Compound; Space group; System; measured; Method; Remark; Result
monoclinic NbLi₂SbO₆; C2; -; -; DFT (r2SCAN); -; volume 11.8 Å³/atom
orthorhombic CuYBaTe₃; Cmcm; -; -; r2SCAN, of the electrons alone, at long wavelengths; -; "birefringence 0.188; refractive index 2.850"
hafnium(IV) selenide; -; two-dimensional (2D) nanosheet; -; HSE06+D3(BJ)-ATM; -; computed band gap 1.19 eV
cubic HgLi; Pm-3m; on the lattice of LiPb; -; DFT-PBE; without LO-TO splitting; top optical phonon 157 cm-1
monoclinic W₂HI₂Br₃; C2/m; -; -; r2SCAN+U+rVV10; -; computed least direct gap 3.01 eV
hcp elemental potassium; P6₃/mmc; -; -; DFT-PBE; -; "density of states within about 0.2 eV of the Fermi level 0.746 states/eV per atom; mean Fermi velocity 7.901 10⁵ m/s"
cubic GaCo; Pm-3m; on the lattice of RuGa; -; DFT (LDA); -; computed band gap 0.00 eV
B1 titanium(IV) carbide; -; -; volume 10.13 Å³/atom (diffraction); DFT (r2SCAN); -; volume 10.1 Å³/atom
rhombohedral barium hypomanganate; R-3m; -; -; a Pourbaix diagram (r2SCAN+U, with tabulated energies of ions and oxides); -; "largest share of its atoms other than O and H that dissolve or leave as gas at pH 14 from 0.6 to 1.5 V 100 %; volume of the solids with oxygen that it turns into where it is least stable at pH 14 from 0.6 to 1.5 V, over its own 0.3; largest driving force to decompose in water at pH 14 from 0.6 to 1.5 V 0.23 eV per atom"
hexagonal vanadium(II) selenide(10-10); P6₃/mmc; 12.7 Å film; -; DFT-PBE; -; net moment 1.02 μB/atom
BiTeF; R-3m; -; -; rev-vdW-DF2; -; "density 7.41 g/cm³; energy above competing phases 64 meV/atom"
Ti3PO2; P-3m1; -; -; DFT (r2SCAN); -; energy of formation -1.96 eV/atom
rhombohedral GeSiC₂; R3m; +1% biaxial strain in the (11-20) plane, other dimensions held; -; PET-OMAD-S (machine-learned potential); -; "energy relative to the unstrained cell 3.403 meV/atom; mean in-plane stress, positive in tension 4.845 GPa"
tetragonal GdLiCl₄; I4₁/a; -; -; hybrid DFT (HSE06); -; computed band gap 5.79 eV
rhombohedral Cu₄KTe₃Se; R-3m; -; -; DFT (r2SCAN); -; "density 5.00 g/cm³; energy above competing phases 30 meV/atom; cohesive energy 3.19 eV/atom; states at Fermi level 0.50 per eV per atom"
hexagonal GaCaGe; P6₃/mmc; -; -; DFT (r2SCAN); -; "share of sunlight that a flat surface absorbs 50 %; plasmonic quality −ε1/ε2 at 555 nm 0.00; reflectance at 555 nm 51 %; transmittance of daylight through a film 10 nm thick 22 %; contrast of the reflectance between polarisations at 555 nm 0 points; ratio of the second-greatest to the greatest of the three principal plasma energies 0.63"
tetragonal Al₂EuH₈; I-4; -; -; DFT (r2SCAN); -; "density 2.55 g/cm³; energy above competing phases 53 meV/atom; cohesive energy 2.78 eV/atom"
CsCl-type ZnY; -; +1% biaxial strain in the (001) plane; unstrained ZnY (Pm-3m): volume 22.90 Å³/atom (diffraction); SevenNet-0 (machine-learned potential); -; volume 23.2 Å³/atom
tetragonal ZnMnBaP₂; I-4m2; -; -; r2SCAN linear response; -; "magnon bandwidth by linear response 97 meV; Curie-Weiss temperature by linear response -766 K; magnon speed by linear response 41.8 km/s"
tetragonal Ga₂Hf(1 0 1); I4₁/amd; -; -; DFT (r2SCAN); -; surface energy 1.67 J/m2
trigonal AlGaScN₃; P3m1; -; -; DFT-PBEsol; -; energy of formation -1.17 eV/atom
SrAl2Si2; P-3m1; -; -; DFT-PBEsol; doubtful; "resistivity from phonons at 300 K (in the basal plane) 42.88 μΩ cm; resistivity from phonons at 300 K (along c) 111.5 μΩ cm; electron-phonon coupling constant λ 0.215; electrons' mean free path at 300 K 13.23 nm"
Lu2YHfN4; P4/mmm; -; -; DFT (r2SCAN); -; "density 10.68 g/cm³; energy above competing phases -12 meV/atom; cohesive energy 6.79 eV/atom; states at Fermi level 0.14 per eV per atom"
orthorhombic pentalithium aluminate; Pmmn; -; Li5AlO4 (phase not stated): density 2.22 g/cm³; DFT (r2SCAN); -; "density 2.27 g/cm³; cohesive energy 4.67 eV/atom"
orthorhombic Nb₃UB₆; Amm2; -; -; DFT-PBE; -; energy of formation -0.67 eV/atom
monoclinic LiAsSe₂; Cc; -; -; DFT (r2SCAN); -; "density 4.38 g/cm³; energy above competing phases -14 meV/atom; cohesive energy 3.01 eV/atom"
CsCuZnS2; I-4m2; interstitial H; -; the study of a defect (r2SCAN+rVV10, against HSE06's band edges); -; "defect's formation energy in mid-gap, under the growth that favours it 2.05 eV; formation energy of interstitial H⁺ at the valence-band top 0.71 eV"
rhombohedral Sb₃As₄P; R3m; -; -; MACE-MPA-0 (machine-learned potential); doubtful: it relaxed to a cell whose proportions differ from the given one's by over 8%; "shear modulus (Hill average) 15.64 GPa; Young's modulus (Hill average) 41.41 GPa; elastic constant C11 85.46 GPa; elastic constant C12 29.33 GPa; elastic constant C13 32.17 GPa; elastic constant C33 35.06 GPa"
HfZrC2; P4/mmm; 1 + 1 superlattice; -; RPBE; -; resistivity times mean free path, ρλ (along c) 29.57 10⁻¹⁶ Ω m²
rhombohedral copper monobromide; R3m; -; CuBr (zincblende, F-43m): density 5.17 g/cm³; r2SCAN+D4; -; "density 6.06 g/cm³; energy above competing phases 119 meV/atom"
tetragonal Pb₄AgPd; I422; -; -; DFT (r2SCAN); -; "density 11.64 g/cm³; energy above competing phases 35 meV/atom; cohesive energy 3.13 eV/atom; states at Fermi level 0.40 per eV per atom"
cubic BaZrO3; Pm-3m; -; a = 4.182 Å (cubic perovskite), density 6.24 g/cm³ (cubic perovskite); DFT (LDA); -; "lattice constant a 4.161 Å; density 6.375 g/cm³; mean distance to the nearest neighbour 2.253 Å; mean distance from Zr to its 6 nearest neighbours 2.080 Å"